{"compound": "Cu3GeMg2", "space_group": "R-3m", "method": "r2SCAN", "shear modulus G [GPa]": 63.4, "Young's modulus (Y) [GPa]": 158, "Poisson's ratio ν": 0.24, "crystal density [g cm⁻³]": 5.94, "bulk modulus of elasticity [GPa]": 102, "universal elastic anisotropy (AU)": 0.16}
{"compound": "Ni2ScSi4Y", "space_group": "Amm2", "method": "r2SCAN", "shear modulus G [GPa]": 65.9, "Young's modulus (Y) [GPa]": 170, "Poisson's ratio ν": 0.29, "crystal density [g cm⁻³]": 4.88, "bulk modulus of elasticity [GPa]": 134, "universal elastic anisotropy (AU)": 0.31}
{"compound": "ErTl3", "space_group": "Pm-3m", "method": "r2SCAN", "shear modulus G [GPa]": 16.3, "Young's modulus (Y) [GPa]": 44.7, "Poisson's ratio ν": 0.37, "crystal density [g cm⁻³]": 12.5, "bulk modulus of elasticity [GPa]": 55.9, "universal elastic anisotropy (AU)": 0.42}
{"compound": "AuLaRhSi2", "space_group": "I-4m2", "method": "r2SCAN", "shear modulus G [GPa]": 50.5, "Young's modulus (Y) [GPa]": 134, "Poisson's ratio ν": 0.33, "crystal density [g cm⁻³]": 8.89, "bulk modulus of elasticity [GPa]": 129, "universal elastic anisotropy (AU)": 0.93}
{"compound": "CoLaN3", "space_group": "P-1", "method": "r2SCAN", "shear modulus G [GPa]": 37.5, "Young's modulus (Y) [GPa]": 96.1, "Poisson's ratio ν": 0.28, "crystal density [g cm⁻³]": 5.84, "bulk modulus of elasticity [GPa]": 58.1, "universal elastic anisotropy (AU)": 2.9}
{"compound": "monoclinic MnO6V2", "method": "r²SCAN+U+rVV10", "shear modulus G [GPa]": 55, "Young's modulus (Y) [GPa]": 141}
{"compound": "MnTiO4", "space_group": "P4/m", "method": "r²SCAN+U", "shear modulus G [GPa]": 47, "Young's modulus (Y) [GPa]": 127}
{"compound": "Au4MgY", "space_group": "F-43m", "method": "r2SCAN", "shear modulus G [GPa]": 28, "Young's modulus (Y) [GPa]": 77}
{"compound": "Rb6InP3S14", "space_group": "C2/c", "method": "r²SCAN+rVV10", "shear modulus G [GPa]": 9.9, "Young's modulus (Y) [GPa]": 25.2, "Poisson's ratio ν": 0.28, "crystal density [g cm⁻³]": 2.93, "bulk modulus of elasticity [GPa]": 18.6, "universal elastic anisotropy (AU)": 0.37}
{"compound": "FeRhV6", "space_group": "Cmmm", "method": "r2SCAN", "shear modulus G [GPa]": 75.7, "Young's modulus (Y) [GPa]": 198, "Poisson's ratio ν": 0.31, "crystal density [g cm⁻³]": 7.44, "bulk modulus of elasticity [GPa]": 174, "universal elastic anisotropy (AU)": 0.65}
{"compound": "C4HfNb3", "space_group": "Pm-3m", "method": "r2SCAN", "shear modulus G [GPa]": 211, "Young's modulus (Y) [GPa]": 512, "Poisson's ratio ν": 0.21, "crystal density [g cm⁻³]": 9.10, "bulk modulus of elasticity [GPa]": 295, "universal elastic anisotropy (AU)": 0.14}
{"compound": "Hf2TaN", "space_group": "R-3m", "method": "r2SCAN", "shear modulus G [GPa]": 89, "Young's modulus (Y) [GPa]": 231}
{"compound": "As26Ga27N", "space_group": "F-43m", "method": "r2SCAN", "shear modulus G [GPa]": 48.3, "Young's modulus (Y) [GPa]": 119, "Poisson's ratio ν": 0.23, "crystal density [g cm⁻³]": 5.32, "bulk modulus of elasticity [GPa]": 74.1, "universal elastic anisotropy (AU)": 0.43}
{"compound": "LiMoO6V", "space_group": "R3", "method": "r²SCAN+rVV10", "shear modulus G [GPa]": 35, "Young's modulus (Y) [GPa]": 93}
{"compound": "CaNi4SbP2", "space_group": "P4/mmm", "method": "r2SCAN", "shear modulus G [GPa]": 45.9, "Young's modulus (Y) [GPa]": 122, "Poisson's ratio ν": 0.33, "crystal density [g cm⁻³]": 6.41, "bulk modulus of elasticity [GPa]": 122, "universal elastic anisotropy (AU)": 1.9}
{"compound": "Ti2NbAl", "space_group": "Cmcm", "method": "r2SCAN", "shear modulus G [GPa]": 62, "Young's modulus (Y) [GPa]": 162}
{"compound": "Sc2MgFeRh2", "space_group": "P-3m1", "method": "r2SCAN", "shear modulus G [GPa]": 46, "Young's modulus (Y) [GPa]": 121}
{"compound": "Cu3Co2ScO6", "space_group": "P63/mcm", "method": "r²SCAN+U", "shear modulus G [GPa]": 59, "Young's modulus (Y) [GPa]": 160}
{"compound": "MgGa5O8", "space_group": "F-43m", "method": "r2SCAN", "shear modulus G [GPa]": 68.6, "Young's modulus (Y) [GPa]": 183, "Poisson's ratio ν": 0.33, "crystal density [g cm⁻³]": 5.58, "bulk modulus of elasticity [GPa]": 182, "universal elastic anisotropy (AU)": 0.34}
{"compound": "Mg2ZnAl3", "space_group": "R-3m", "method": "r2SCAN", "shear modulus G [GPa]": 27, "Young's modulus (Y) [GPa]": 71}
{"compound": "Ca3NaO6Ru", "space_group": "R-3c", "method": "r2SCAN", "shear modulus G [GPa]": 62.9, "Young's modulus (Y) [GPa]": 159, "Poisson's ratio ν": 0.27, "crystal density [g cm⁻³]": 4.15, "bulk modulus of elasticity [GPa]": 113, "universal elastic anisotropy (AU)": 0.22}
{"compound": "Mg5HfPt6", "space_group": "Cmmm", "method": "r2SCAN", "shear modulus G [GPa]": 62.4, "Young's modulus (Y) [GPa]": 164, "Poisson's ratio ν": 0.31, "crystal density [g cm⁻³]": 12.7, "bulk modulus of elasticity [GPa]": 143, "universal elastic anisotropy (AU)": 0.74}
{"compound": "GaMnPd2", "space_group": "I4/mmm", "method": "r2SCAN", "shear modulus G [GPa]": 38, "Young's modulus (Y) [GPa]": 106}
{"compound": "C22H10Br2F4", "space_group": "P-1", "method": "r²SCAN+rVV10", "shear modulus G [GPa]": 5.3, "Young's modulus (Y) [GPa]": 13.8, "Poisson's ratio ν": 0.30, "crystal density [g cm⁻³]": 2.01, "bulk modulus of elasticity [GPa]": 11.2, "universal elastic anisotropy (AU)": 5.0}
{"compound": "GeO2", "space_group": "I-4m2", "method": "r2SCAN", "shear modulus G [GPa]": 18.3, "Young's modulus (Y) [GPa]": 45.0, "Poisson's ratio ν": 0.23, "crystal density [g cm⁻³]": 3.38, "bulk modulus of elasticity [GPa]": 26.9, "universal elastic anisotropy (AU)": 0.45, "measured": "GeO2 (P42/mnm): bulk modulus = 247 GPa (powder, diamond-anvil X-ray diffraction); GeO2 (amorphous): Poisson's ratio = 0.21; GeO2 (amorphous, glass): Young's modulus = 43.3 GPa; GeO2 (amorphous, vitreous): shear modulus = 18.1 GPa (298 K); GeO2 (tetragonal, P42/mnm): density = 6.3 g/cm³"}
{"compound": "InO2V", "space_group": "C2/m", "method": "r²SCAN+U", "shear modulus G [GPa]": 65.2, "Young's modulus (Y) [GPa]": 169, "Poisson's ratio ν": 0.30, "crystal density [g cm⁻³]": 6.32, "bulk modulus of elasticity [GPa]": 135, "universal elastic anisotropy (AU)": 1.1}
{"compound": "Fe5IrSi2", "space_group": "P-4m2", "method": "r2SCAN", "shear modulus G [GPa]": 64}
{"compound": "SmZn12", "space_group": "I4/mmm", "method": "r2SCAN", "shear modulus G [GPa]": 61.3, "Young's modulus (Y) [GPa]": 151, "Poisson's ratio ν": 0.23, "crystal density [g cm⁻³]": 7.83, "bulk modulus of elasticity [GPa]": 93.8, "universal elastic anisotropy (AU)": 0.18}
{"compound": "Sc3MgIn4", "space_group": "I4/mmm", "method": "r2SCAN", "shear modulus G [GPa]": 43, "Young's modulus (Y) [GPa]": 107}
{"compound": "MnN8Sc3Zr4", "space_group": "C222", "method": "r2SCAN", "shear modulus G [GPa]": 162, "Young's modulus (Y) [GPa]": 394}
{"compound": "HfNTa2", "space_group": "P4/nmm", "method": "r2SCAN", "shear modulus G [GPa]": 82, "Young's modulus (Y) [GPa]": 220}
{"compound": "cubic antiperovskite CuNNi3", "method": "r2SCAN", "shear modulus G [GPa]": 81, "Young's modulus (Y) [GPa]": 216}